## Ra2LaBiO6 (space group C2/m)
r2SCAN meta-GGA results
density: 8.45 g/cm^3
E_compound − E_competing phases: -100 meV per atom
E_coh per atom: 5.15 eV/atom

## CaGeF6 (space group R-3)
r2SCAN meta-GGA results
density: 3.28 g/cm^3
E_coh per atom: 4.71 eV/atom

## marcasite-type OsP2
DFT (PBEsol) results
density: 9.562 g/cm^3
mean distance to the closest neighbouring atom: 2.275 Å
lattice constant a: 5.099 Å
b: 5.895 Å
unit-cell parameter c: 2.913 Å
⟨d_NN⟩ (P site, 6-fold coordination): 2.528 Å
measured: density 9.47 g/cm³ (orthorhombic), a = 5.084, b = 5.874, c = 2.904 Å (120 K, diffraction, on the paper's own axes)

## Co5Al3O12 (space group Pc)
r2SCAN meta-GGA results
density: 5.56 g/cm^3
E_compound − E_competing phases: 12 meV per atom
E_coh per atom: 5.48 eV/atom

## MoPoSe2 (space group P-6m2)
r2SCAN+rVV10 results
density: 7.73 g/cm^3
E_coh per atom: 3.91 eV/atom
N(E_F): 0.342 per eV per atom

## Ra2IBrF2 (space group P2_1/m)
r2SCAN meta-GGA results
density: 6.53 g/cm^3
E_compound − E_competing phases: 8 meV per atom
E_coh per atom: 4.46 eV/atom

## PrCuSb2 (space group P4/nmm)
r2SCAN+rVV10 results
density: 7.70 g/cm^3
N(E_F): 0.287 per eV per atom

## brannerite-type CuV2O6 (space group C2/m)
r2SCAN+U+rVV10 results
density: 4.55 g/cm^3
E_compound − E_competing phases: -24 meV per atom